Calculated properties

r2SCAN+rVV10 predicts that monoclinic Tl3DyAc2Te6 (C2/m, #12) (remark: 4f levels left out) has an E above hull of 26 meV per atom, a crystal density of 7.31 g/cm³ and a formation energy with SOC of -1.242 eV/atom.

r2SCAN+U predicts that cubic RbMnCl3 has a zz component of the Rb electric-field-gradient tensor in its principal axis system of 0.00 ×10²¹ V/m², a zz component of the Mn electric-field-gradient tensor in its principal axis system of 0.00 ×10²¹ V/m², a zz component of the Cl electric-field-gradient tensor in its principal axis system of 9.98 ×10²¹ V/m², an EFG asymmetry (Cl) of 0.00, an absolute value of the nuclear quadrupole coupling constant of chlorine of 19.7 MHz and a highest pure quadrupole resonance frequency of chlorine of 9.86 MHz.

r²SCAN gives NbNi15Al4 (P4/mmm) a formation energy of -0.40 eV/atom.

r2SCAN+rVV10 gives trigonal GaCrS3 (P31c, #159) an energy barrier for interlayer sliding of 0.49 meV/Å^2.

SevenNet-l3i5 (machine-learned potential) predicts that tetragonal HfZr2Ti2N5 (I4mm, #107) has a B0 of 255 GPa.

r2SCAN with HSE06's shift gives a-As0.31Te0.29Se0.4 (remark: a learned potential made the glass) a n(1550 nm) of 3.425.

r2SCAN+U predicts that BaErMn2O5 (P4/nmm) has a B0 of 133 GPa.

r²SCAN gives orthorhombic Sr2CoB10 (Pbam, #55) a magnetic moment of 0.00 μB/atom.

r2SCAN+rVV10 gives rock-salt LuBi (Fm-3m) a formation energy of -0.93 eV/atom.

r2SCAN+rVV10 predicts that monoclinic Ba4TeSeS2 (P2/m, #10) (temperature: 300 K) has a lattice thermal conductivity κL in the a direction of 3.2 W m-1 K-1, a lattice thermal conductivity along [010] of 3.4 W m-1 K-1 and a c-axis lattice thermal conductivity of 3.2 W m-1 K-1.

rev-vdW-DF2 gives tetragonal ZrNbGe2Sb2 (P4mm, #99) a volume of 20.8 A^3/atom.

r2SCAN+rVV10 gives orthorhombic Y5Si2Bi2 (Cmce, #64) a ρλ figure of merit along the worst transport axis of 71.7 ×10⁻¹⁶ Ω m².

r2SCAN+rVV10 predicts that triclinic C14H14N2O2S2 (P-1, #2) has a m*h (4° off [1−10]) of 2.6 mₑ and a m*h (15° off [110]) of 44 mₑ.

r²SCAN gives tetragonal Pd4Au3Sb (I4/mmm, #139) a Sb 5p orbital occupancy per atom of 3.2 and a barycentre of the filled part of the Sb 5p band referenced to the Fermi energy of -4.66 eV.

HSE06 + SOC gives holes in trirutile-type MgTa2O6 a peak τ-scaled power factor σS²/τ at 300 K of 5.7 ×10¹⁰ W/(m K² s), a peak τ-scaled power factor σS²/τ at 600 K of 15 ×10¹⁰ W/(m K² s) and a peak τ-scaled power factor σS²/τ at 900 K of 25 ×10¹⁰ W/(m K² s).

r²SCAN gives Hf2BC (Cmcm) an orbital-resolved DOS at EF for Hf 5d (eV⁻¹ per Hf atom) of 0.42, an orbital-resolved DOS at EF for B 2p (eV⁻¹ per B atom) of 0.095 and an orbital-resolved DOS at EF for C 2p (eV⁻¹ per C atom) of 0.12.

PBEsol+DMFT gives monoclinic TiTaO4 (P2/c, #13) a long-time d-shell moment in the paramagnet (maximum over sites) of 0.859 Bohr magnetons and a largest instantaneous d-shell magnetic moment of 1.325 Bohr magnetons.

GGA-PBEsol gives cubic Cs2NaAlCl6 (Fm-3m, #225) a static dielectric constant ε0 of 7.4.

As measured, B4C (R-3m) has a static permittivity of 10 (rhombohedral). HSE06+D3 gives rhombohedral B4C (R-3m, #166) a static dielectric constant ε0 of 8.1.

r2SCAN shifted to the HSE06 gap gives double perovskite LiLa2RuO6 a refractive index at 589 nm at 7° to the c axis of 2.41, an index of refraction at 42° to the a-axis for a wavelength of 589 nm of 2.44 and a n(589 nm) at 32° from the b axis of 2.48.

r²SCAN predicts that the orthorhombic ThCo2Ni3(110) surface (Cmmm, #65) has a surface energy per unit area of 2.02 J/m2.

SCAN gives K2OsBr6 (Fm-3m) a magnetic moment of 0.22 μB/atom.

In the lab, TiNiSb (F-43m) shows a volume of 16.92 Å³/atom (diffraction). r²SCAN predicts that TiNiSb (P63mc) has a volume of 16.7 A^3/atom.

HSE predicts that BaGaSnH (P3m1) has a theoretical band-gap energy of 0.87 eV.

r²SCAN gives orthorhombic SrIr2In5 (Immm, #71) an avg. Bader vol. (Sr) of 21.1 Å3, an avg. Bader vol. (Ir) of 27.1 Å3 and an avg. Bader vol. (In) of 22.4 Å3.

r²SCAN predicts that tetragonal NaLiRaSnSe4 (I-4, #82) (uniaxially strained by +3.6% along [001]) has a lowest q = 0 optical phonon frequency ν_opt (minus sign if imaginary) of 55.92 cm⁻¹, an orientationally averaged electronic relative permittivity εr,∞ of 4.896, a long-wavelength index of refraction (isotropic average) of 2.213 and a birefringence (ne − no) of -0.003.

r²SCAN gives LaY3In2 (Pmc21) a g(EF) of 0.75 per eV per atom.

r²SCAN gives NiCuAl (P63/mmc) an imaginary dielectric function ε2 (interband only) at 3 eV of 11 and an imaginary dielectric function ε2 (interband only) at 5 eV of 8.5.

HSE gives a neutral Nb-on-Ti antisite (next to 6 Nb and 8 Ti) in TiNb (I4/mmm) (32-atom cell, Ti-rich) (remark: doubtful: it includes the strain energy of another functional's geometry) a formation energy E_f of -0.44 eV.

r2SCAN+rVV10 gives triclinic Rb8Ge4Sb4O3S13I4 (P1, #1) a crystal density of 3.73 g/cm³, a ΔE vs. competing phases of 57 meV per atom and a cohesive energy of 3.51 eV/atom.

r²SCAN predicts that monoclinic LiBa2GaO4 (P21/m, #11) has a valence-band separation Ev1 − Ev2 of 0.01 eV.

r²SCAN gives rhombohedral In5AsAlP7 (R3m, #160) a volume of 24.5 A^3/atom.